First-principles data

| formula | symmetry | system | method | remark | result | experiment |
|---|---|---|---|---|---|---|
| PtPd2Ge4 | R-3m | (10-11) surface, 13.5 Å film | r2SCAN+SOC | doubtful: it includes the strain energy of another functional's geometry | surface energy 0.82 J/m2 | - |
| Ti3WPt2 | P4/mmm | - | vdW-DF-cx | - | density of states within about 0.2 eV of the Fermi level 0.936 states/eV per atom | - |
| trigonal Mg2CdO3 | No. 164 | O-site vacancy, 2d site at (1/3, 2/3, 0.81) | r2SCAN with HSE06 band edges | further charges may be stable | emission width at 300 K (hole capture at charge +1) 0.54 eV | - |
| tetragonal Ti2RhCu | No. 123 | - | r2SCAN | - | absorption of a small sphere in water (400 to 700 nm) 15 μm²/μm³; absorption of a small sphere in water (700 to 1350 nm) 4.4 μm²/μm³ | - |
| epsilon-iron monosilicide | - | - | B3LYP | - | lattice constant a 4.543 Å | a = 4.489 Å (B20, 298 K) |
| CeRu4P12 | Im-3 | - | r2SCAN | - | mean Bader basin volume (Ce) 18.6 Å³; mean Bader basin volume (Ru) 14.9 Å³; mean Bader basin volume (P) 15.3 Å³ | - |
| monoclinic K3In2I5 | No. 12 | - | r2SCAN+rVV10 | - | hole mass (along b) 0.68 m_e; hole mass (at 19° from a) 1.4 m_e; hole mass (at 19° from the normal to the ab plane) 2.8 m_e | - |
| monoclinic CoPdNi2Si4 | No. 6 | (001)-plane biaxial strain: -1.5% | r2SCAN | - | lattice constant a 5.212 Å; lattice constant b 3.211 Å; lattice constant c 5.884 Å; density 6.664 g/cm³; mean distance to the nearest neighbour 2.281 Å; shortest distance from Si to its first shell of neighbours 2.220 Å | - |
| K2CuF8 | C2/m | - | r2SCAN | - | other spins edge below the valence band top 0.50 eV; other spins edge above the conduction band bottom 0.53 eV | - |
| trigonal silver aluminum sulfide | No. 156 | - | r2SCAN | - | spontaneous polarisation 15.5 μC/cm²; polar well depth upper bound -16.8 meV/atom; ideal switching field upper bound 93.4 MV/cm; non-polar reference's energy above the crystal -16.8 meV/atom | - |
| orthorhombic Al2GeO4 | No. 40 | - | r2SCAN | - | elastic constant (C44) 19.5 GPa; elastic constant (C55) 57.2 GPa; elastic constant (C66) 25.2 GPa | - |
| TiS2(0001) on top of MoSe2(0001), coincidence cell 2 | - | - | r2SCAN+rVV10 | - | work of separation 0.330 J/m²; shortest distance across 3.41 Å; interface dipole 0.732 eV | - |
| MgCdTe2 | R3m | electrons | r2SCAN+SOC | - | highest power factor over relaxation time (with a coefficient of at least 100 microvolt per K, 900 K) 7.4 ×10¹⁰ W/(m K² s) | - |
| tetragonal Al2SiS | No. 122 | - | HSE06 | - | calculated least direct gap 2.14 eV; density 2.19 g/cm³; energy above competing phases 72 meV/atom | - |
| monoclinic Fe2RuBr8 | No. 12 | - | r2SCAN+U+rVV10 shifted to the HSE06 gap | - | refractive index at 589 nm (at 13° from c) 1.07; refractive index at 589 nm (along b) 2.12; refractive index at 589 nm (at 13° from a) 2.92 | - |
| monoclinic Ba2LaMoO6 | No. 12 | (31-1) surface plane, terminated by O over O and O, from the bulk band edges | HSE06 | - | surface ionization energy 3.97 eV | - |
| FeGa2S4 | I-42m | - | r2SCAN and HSE06 | - | largest shear thickness coupling k2 0.1 %; largest clamped film e31f 0.07 C/m²; largest harvesting figure 0.08 GPa | - |
| hexagonal Ti4CuZnC2 | No. 187 | - | r2SCAN | - | states at the Fermi level per eV per atom of its element (Ti 3d) 0.81; states at the Fermi level per eV per atom of its element (Cu 3d) 0.15; states at the Fermi level per eV per atom of its element (Zn 3d) 0.012; states at the Fermi level per eV per atom of its element (C 2p) 0.080 | - |
| tetragonal YTi2Ir3 | No. 123 | iridium-193 Mössbauer spectra | r2SCAN | - | mean isomer shift against Ir metal 1.19 mm/s | - |
| orthorhombic Y5Si4 | No. 62 | - | r2SCAN | - | percent change of axes for 1 percent of volume (a) 0.42; percent change of axes for 1 percent of volume (b) 0.33; percent change of axes for 1 percent of volume (c) 0.26 | - |
| Sr3Ga2Sn4 | C2/m | - | r2SCAN | - | states at Fermi level with spin-orbit coupling 0.12 per eV per atom | - |
| NbSe2–ML HfS2 interface | - | - | r2SCAN+rVV10 with HSE06 band edges | this method failed a lab check: a barrier's change between two contacts, against spectra | electron barrier 0.843 eV; hole barrier 1.21 eV | - |
| tetragonal Ni5Al4Si | No. 123 | - | HSE06 | - | calculated band gap 0.00 eV | - |
| tetragonal CaIn2Ga | No. 123 | - | r2SCAN | - | width of hyperbolic range 0.00 eV; mean interband ε2 from 800 to 2500 nm 48 | - |
| rhombohedral Cs2KWF6 | No. 166 | - | r2SCAN+U | - | sizes of spin moments (with spin-orbit coupling, W) 1.48 μB; net spin moment (with spin-orbit coupling) 2.96 μB per formula unit | - |
| Ti5Mo4Zn | P4/mmm | - | r2SCAN | - | mean Bader basin volume (Ti) 10.8 Å³; mean Bader basin volume (Mo) 21.1 Å³; mean Bader basin volume (Zn) 18.9 Å³ | - |
| rhombohedral ZnIn2SnF6 | No. 148 | - | r2SCAN | - | shear modulus 15.4 GPa; Young's modulus 41.7 GPa; Poisson ratio 0.35; density 5.47 g/cm³; hydrostatic bulk modulus 47.2 GPa; universal anisotropy index 1.9 | - |
| tetragonal Ag2MgGeO4 | No. 82 | conduction electrons | r2SCAN+SOC | The undoped crystal's own electrons and holes change the coefficient by 10 μV/K or more up to 10¹⁸ per cm³ at 900 K, and the second set's often at heavier doping and lower temperature too. Those values hang on the gap, and on giving electrons and holes the same relaxation time. r2SCAN usually makes a gap too narrow. HSE06 gives these bands a gap of 1.93 eV | Seebeck coefficient at 300 K (doping 1e+18 per cm³) -344 μV/K; Seebeck coefficient at 300 K (doping 1e+19 per cm³) -160 μV/K; Seebeck coefficient at 300 K (doping 1e+20 per cm³) -46 μV/K | - |
| cubic BaSrMgTeO6 | No. 216 | - | a hybrid's calculation of manganese's light (HSE06 ΔSCF on r2SCAN+U's structure, scaled to measurement) | - | energy of Mn²⁺'s emission 2.154 eV | - |
| rhombohedral K5H4Br | No. 166 | - | r2SCAN+rVV10 | - | formation energy -0.62 eV/atom | - |
| Si2(CN2)N2 | Aea2 | interstitial Li, in equilibrium with the phases into which the crystal would decompose | r2SCAN with HSE06 band edges | further charges may be stable | formation energy with Fermi level at valence band top (charge +1) -1.88 eV | - |
| ordered W0.5Mo0.5S2 | - | 2D sheet | HSE06 | - | calculated widest gap near the Fermi level 2.254 eV; calculated gap between filled and empty levels 2.254 eV | - |